Calculations on orthorhombic perovskite MgTiO3 [Pnma] with r²SCAN+rVV10 yield a V/N of 9.8 Å3/atom. Measurements on MgTiO3 (R-3) find a volume of 10.25 Å³/atom (diffraction).
Calculations on Pd<sub>4</sub>CuIn [C2/m] with DFT-r2SCAN yield an electric field gradient V<sub>zz</sub> at Cu of 2.39 ×10²¹ V/m², a (V<sub>xx</sub> − V<sub>yy</sub>)/V<sub>zz</sub> at the Cu site of 0.59, an absolute value of the nuclear quadrupole coupling constant of copper of 12.7 MHz, a highest pure quadrupole resonance frequency of copper of 6.71 MHz, an electric field gradient V<sub>zz</sub> at In of 4.08 ×10²¹ V/m² and a (V<sub>xx</sub> − V<sub>yy</sub>)/V<sub>zz</sub> at the In site of 0.94.